First-principles data

ε-FeSi-type NiSi
functional: DFT (r2SCAN)
formation energy: -0.4 eV/atom
experiment: NiSi (Pnma): formation enthalpy = -86.3 kJ/mol

Y$_{6}$Si$_{5}$ (#72)
functional: DFT (r2SCAN)
electrons per atom (filled shells, Y 4d): 2.0
band centre from the Fermi level (filled shells, Y 4d): -1.90 eV
electrons per atom (filled shells, Si 3p): 3.1
band centre from the Fermi level (filled shells, Si 3p): -1.65 eV

Ba$_{3}$Sr$_{8}$Ca (#162)
functional: DFT (r2SCAN)
shear modulus: 6.2 GPa
Young's modulus: 15.7 GPa
Poisson ratio: 0.26
density: 2.75 g/cm³
hydrostatic bulk modulus: 11.1 GPa
universal anisotropy index: 0.75

K$_{3}$Sr$_{2}$UO$_{6}$ (#12)
functional: r²SCAN+U
electrons per atom (filled shells, O 2p): 5.0
band centre from the valence band top (filled shells, O 2p): -2.53 eV